First-principles data

We ran HSE06 on beta-tridymite silicon(IV) oxide (space group P63/mmc) and found that its computed band gap is 7.16 eV. As measured, SiO2 (amorphous, fused silica) has a band gap of 9.0 eV (298 K).
We ran HSE06 on ceria (ceric oxide) (space group Fm-3m) (biaxially strained by +2.25% in the (001) plane) and found that its computed band gap is 3.27 eV. When unstrained CeO2 (fluorite, Fm-3m) is measured, the band gap is 3.2 eV (single crystal, UV-visible absorption).
We ran r²SCAN on MgAg2O4 (space group I41/a) and found that its computed band gap is 1.36 eV.
When sodium monoxide (space group Fm-3m) is calculated with SCAN, the computed band gap is 2.63 eV.
When CaLi2Ge (space group Fm-3m) is calculated with HSE06, the computed band gap is 0.35 eV.
When K4P2S6 (space group C2/m) is calculated with r²SCAN, the computed band gap is 2.90 eV.
We ran an optimally tuned hybrid on KScO2 (space group R-3m) and found that its computed band gap is 6.34 eV.
When B1 lanthanum monophosphide (external pressure of 6 GPa) is calculated with rSCAN, the computed band gap is 0.00 eV.